Simulation summary

Crystal & Symmetry & Case & Functional & Remark & Result \\
\hline
ordered Mg0.25Zn0.75S & P-43m, cubic & - & a hybrid's calculation of manganese's light (HSE06 ΔSCF on r²SCAN+U's structure, scaled to measurement) & - & Mn²⁺ emission energy 2.122 eV \\
Ga3RhBa4 & Pmm2, orthorhombic & - & r2SCAN & - & mean Bader atomic volume of barium 33.2 Å^3; mean Bader atomic volume of rhodium 35.7 Å^3; mean Bader atomic volume of gallium 33.8 Å^3 \\
ordered AlSb0.125As0.875 & F-43m, cubic & As monovacancy, Wyckoff position 24g (0.5, 0.25, 0.25) & r²SCAN with HSE06 band edges & - & ZPL position for hole capture by a center of charge 0 1.06 eV; relaxation energy E_rel (hole capture, initial charge 0) 0.37 eV; mean energy of the phonons coupled to hole capture by a centre of charge 0 23 meV; lower bound on the Huang–Rhys factor S for hole capture in charge state 0 16.3; classical barrier height Eb for nonradiative h⁺ capture at q = 0 0.32 eV; luminescence band maximum for radiative capture of a hole by the defect with charge 0 0.69 eV \\
In4PtNi & P4/mmm, tetragonal & - & r2SCAN & - & 3d orbital population per Ni atom (occupied states) 8.9; band center ε_3d − EF of occupied Ni states -1.72 eV; 5d orbital population per Pt atom (occupied states) 9.0; band center ε_5d − EF of occupied Pt states -3.48 eV; 5s orbital population per In atom (occupied states) 1.1; band center ε_5s − EF of occupied In states -5.84 eV \\
Y6TeSe5 & C2/m, monoclinic & - & r²SCAN+rVV10 & - & EFG tensor eigenvalue Vzz for Te -1.19 ×10²¹ V/m²; tellurium electric field gradient (EFG) asymmetry parameter 0.44 \\
Mo6Nb & R-3, rhombohedral & (10-10) face, 10.2 Å slab & HSE06 & doubtful: it includes the strain energy of another functional's geometry & γ_surf 3.3 J/m^2 \\
I-4 Ni3P(100) on Fd-3m Si(100), fit 2 & - & - & r²SCAN+rVV10 & - & minimum interfacial distance 2.24 Å; interface dipole potential 0.0453 eV \\
crystalline Ta3ZrN4 gate on ZrO2, interfacial oxygen 2 nm⁻² & - & - & r²SCAN with HSE06 band edges & a learned potential made the glass; doubtful & p-type barrier height 3.059 eV \\